| crystal | space group | case | functional | remark | result |
|---|---|---|---|---|---|
| trigonal Pd1 Pt2 Sr6 | P-31m | - | r²SCAN | - | mean Bader basin volume (Sr) 28.7 Å³; mean Bader basin volume (Pd) 67.6 Å³; mean Bader basin volume (Pt) 50.2 Å³ |
| monoclinic As4 Sn3 | C2/m | - | r2SCAN+rVV10 | - | nearest neighbours (As–As) 2.37 Å; nearest neighbours (Sn–As) 2.67 Å |
| orthorhombic B10 Fe1 Th2 | Pbam | - | r²SCAN | - | electrons per atom (filled shells, B 2p) 2.4; band centre from the Fermi level (filled shells, B 2p) -5.20 eV |
| Sr2CuNpO6 | C2/m | - | r2SCAN+U | - | mean Bader charge (Sr) 1.64 e; mean Bader charge (Cu) 1.23 e; mean Bader charge (Np) 2.71 e; mean Bader charge (O) -1.20 e |
| ZrTa2C2 | Immm | (105) surface | r²SCAN | - | surface energy 2.51 J/m² |
| rhombohedral Ca1 Se8 Ta4 | R-3m | - | r²SCAN | - | interband ε2 (0.5 eV) 34; interband ε2 (0.75 eV) 29; interband ε2 (1 eV) 16; interband ε2 (1.25 eV) 8.8; interband ε2 (1.5 eV) 4.6; interband ε2 (2 eV) 2.0 |
| trigonal Bi2 Ga1 Sn1 Te6 | P-3m1 | - | r2SCAN+rVV10 | - | density 6.86 g/cm³; energy above competing phases 42 meV/atom; cohesive energy 2.91 eV/atom |
| rhombohedral Cu2 O3 | R-3c | T/K = 600 | r²SCAN | - | frequency below which heat is carried in 100 nm grains (50%) 131 cm-1; frequency below which heat is carried in 100 nm grains (90%) 268 cm-1 |
| tetragonal Co4 Sc1 Ti3 | P4/mmm | - | r²SCAN | - | permittivity at 633 nm (ε1) 13; permittivity at 633 nm (ε2) 20 |
| monoclinic Ge1 Ru1 Si1 Y1 | P2_1/m | - | r²SCAN | - | energy of formation -0.88 eV per atom |
| rhombohedral Ba1 Ga1 Pt2 | R-3m | - | r²SCAN | - | interband ε2 (3 eV) 8.2; interband ε2 (5 eV) 5.3 |
| trigonal F6 Mg2 Sn1 | P-31m | - | a hybrid's calculation of manganese's light (HSE06 ΔSCF on r2SCAN+U's structure, scaled to measurement) | - | energy of Mn²⁺'s emission 2.016 eV |
| Mg2Au6Ga | P42/mnm | - | r²SCAN | - | states at the Fermi level per eV per atom of its element (Au 5d) 0.057; states at the Fermi level per eV per atom of its element (Ga 4s) 0.084; states at the Fermi level per eV per atom of its element (Ga 4p) 0.36 |
| tetragonal As2 Cs1 Ru2 | I4/mmm | - | HSE | - | elastic constant C33 46.64 GPa; elastic constant C44 18.85 GPa; Poisson's ratio (Hill average) 0.297; longitudinal speed of sound in a polycrystal 3.174 km/s; transverse speed of sound in a polycrystal 1.705 km/s; elastic Debye temperature 195.0 K |
| orthorhombic Cu2 Ni1 O7 Sr2 Y1 | Ima2 | - | r²SCAN | - | Neel temperature 269 K; mean field temperature 405 K; magnon bandwidth 445 meV; fastest magnon speed 42 km/s; slowest magnon speed 23 km/s |
| cubic Po1 Ra1 | Fm-3m | - | HSE | - | volume 50.1 Å³ per atom |
| triclinic C12H13N3S | P-1 | - | r2SCAN+rVV10 | - | electron density of states mass 7.8 m_e; effective density of conduction states at 300 K 5.5e+20 per cm³; distance to the next conduction band 0.05 eV; hole mass 15 m_e; hole density of states mass 13 m_e; effective density of valence states at 300 K 1.2e+21 per cm³ |
| Ni3Ge (111) [Pm-3m]/VNi3 (112) [I4/mmm] | - | - | r2SCAN+rVV10 | - | work of separation 4.87 J/m²; shortest distance across 2.45 Å; contact potential -0.09 eV |
| tetragonal As1 Cu1 Na2 S4 | I-4 | - | HSE | - | calculated least direct gap 2.39 eV |
| triclinic B1 Rh3 Sb1 | P-1 | - | r²SCAN | - | energy of formation -0.41 eV per atom |
| monoclinic Na1 O8 Tc2 Tl3 | C2/m | - | r²SCAN | - | mean Bader charge (Na) 0.90 e; mean Bader charge (Tl) 0.81 e; mean Bader charge (Tc) 2.34 e; mean Bader charge (O) -1.00 e |
| P3221 SiO2(10-10) on Imm2 SrSi6N8(010) | - | - | r2SCAN+rVV10 with HSE06 band edges | - | valence offset (film less substrate) -2.18 eV; conduction offset (film less substrate) 1.24 eV |
| triclinic P2 Pt1 Si3 | P1 | electrons | r2SCAN+SOC | The undoped crystal's own electrons and holes change the coefficient by 10 μV/K or more up to 10¹⁸ per cm³ at 900 K, and the second set's often at heavier doping and lower temperature too. Those values hang on the gap, and on giving electrons and holes the same relaxation time. r2SCAN usually makes a gap too narrow. HSE06 gives these bands a gap of 1.00 eV | highest power factor over relaxation time (with a coefficient of at least 100 microvolt per K, 300 K) 3.7 ×10¹⁰ W/(m K² s) |
| orthorhombic Ca3 P1 Sb1 | Cmcm | - | r2SCAN+rVV10 | - | energy above hull 29 meV/atom; cohesive energy 3.86 eV/atom; density 3.05 g/cm³; formation energy with spin-orbit coupling -1.258 eV/atom |